Computed values

At the HSE06 level, LaGeTaO6 (space group P4_2nm) shows a calculated E_gap of 4.3 eV.

According to B1WC, arsenic triselenide (space group P-3m1) (+2.4% biaxial strain in the (0001) plane) has a calculated E_gap of 0.8 eV. Experiment gives unstrained As2Se3 (amorphous) an optical gap of 1.8 eV (approximate).

According to HSE06, CsRu(AsO4)2 (space group P-3) has a calculated E_gap of 2.3 eV.

At the HSE06+D3 level, Sb2SeS2 (space group P21/m) (no spin) shows a calculated E_gap of 0.8 eV. When Sb2SeS2 (alloy, Pnma) is measured, the band gap is 1.42 eV (film, optical transmission).

At the HSE06 level, rubidium scandium double tungstate (space group P-3m1) shows a calculated E_gap of 5.8 eV.

According to HSE06, MoAg (space group Pmma) (on the lattice of MoPt) has a calculated E_gap of 0.0 eV.

According to BLYP, rhombohedral germanium telluride has a calculated E_gap of 0.6 eV. In the lab, it shows an optical gap of 0.5 eV.

According to HSE06, a two-dimensional structure of InSbS4 (space group P2/m) (1 layer) has a calculated E_gap of 1.3 eV.

At the r²SCAN+D3(BJ) level, AgSO3 (space group C2/m) (on the lattice of AgSeO3) shows a calculated E_gap of 0.0 eV.

According to HSE06, BiCrS3 (space group P2_1/m) has a calculated E_gap of 1.1 eV.

At the HSE06 level, PbMgF6 (space group R-3) shows a calculated E_gap of 5.4 eV.

At the an optimally tuned hybrid with spin-orbit coupling level, Cu2CdGeSeS3 (space group Cm) shows a calculated E_gap of 1.6 eV.